Simulation summary

- Nb2O5 [C2, no. 5]: hybrid DFT (HSE06) calculated band gap 3.28 eV [lab value: Nb2O5 (phase not stated): band gap 3.4 eV (approximate)]
- rock-salt CaSe, P = 2 GPa: GW (G0W0@PBE) calculated band gap 3.46 eV [lab value: CaSe (Fm-3m) at ambient pressure: band gap 3.85 eV]
- TiPtSiP [P4/nmm, no. 129], in the ZrPtSiP lattice: DFT (LDA) calculated band gap 0.00 eV
- β-Zr [Im-3m, no. 229]: WC calculated band gap 0.00 eV [lab value: band gap 0 eV (β (bcc), metallic, no gap)]
- vacancy-ordered double perovskite Cs2TeCl6: DD-r2SCANH with spin-orbit coupling calculated band gap 4.26 eV [lab value: optical gap 2.51 eV (powder, optical absorption edge)]
- rock-salt BaSe [Fm-3m, no. 225]: HSE06@PBE calculated band gap 2.71 eV [lab value: band gap 3.42 eV (NaCl type, single crystal, 2 K, indirect, X conduction band to Gamma valence band)]
- NaAg3S2 [Fd-3m]: hybrid DFT (HSE06) calculated band gap 1.95 eV
- Pb2HfTiO6 [P4mm]: DFT (PBEsol) calculated band gap 2.38 eV
- Li4PtN2 [Immm, no. 71]: hybrid DFT (HSE06) calculated band gap 1.64 eV
- ZrF3 [Pm-3m, no. 221]: DFT (PBE) calculated band gap 0.00 eV
- marcasite-type FeSe2 [Pnnm, no. 58], -1% [001] uniaxial strain: LDA (VWN) calculated band gap 0.22 eV [lab value: unstrained FeSe2 (Pnnm): band gap 0.9 eV]
- PmSI [Pmmn]: rev-vdW-DF2 (remark: 4f levels left out) calculated band gap 2.49 eV